Calculated properties

Task: estimate the r2SCAN result for CaNi5 (P6/mmm).
Answer: current spin polarization 21 %, minimum plasma energy ħω_p over all directions 4.14 eV, ωp (maximum over directions) 4.56 eV, resistivity scaling figure of merit ρ0 × λ 11.0 10⁻¹⁶ Ω m², minimum ρλ over the transport axes 9.7 10⁻¹⁶ Ω m² and worst-axis ρλ product 11.9 10⁻¹⁶ Ω m²

As measured, BaSiO3 (P212121) has a density of 4.399 g/cm³ (orthorhombic, 298 K).
Q: What does r2SCAN give for BaSiO3 (P212121)?
A: The calculated density is 4.41 g/cm³, the decomposition energy ΔEd (compound minus competing phases) is 15 meV atom⁻¹ and the cohesion energy is 6.27 eV atom⁻¹.

Q: What does r2SCAN give for Zr3C2N (Immm)?
A: The net magnetic moment μ is 0.00 μB per atom.

Experimentally, CuScO2 (R-3m) has a volume of 12.75 Å³/atom (diffraction).
Task: estimate the r²SCANh result for 3R-CuScO2.
Answer: atomic volume 12.7 Å3/atom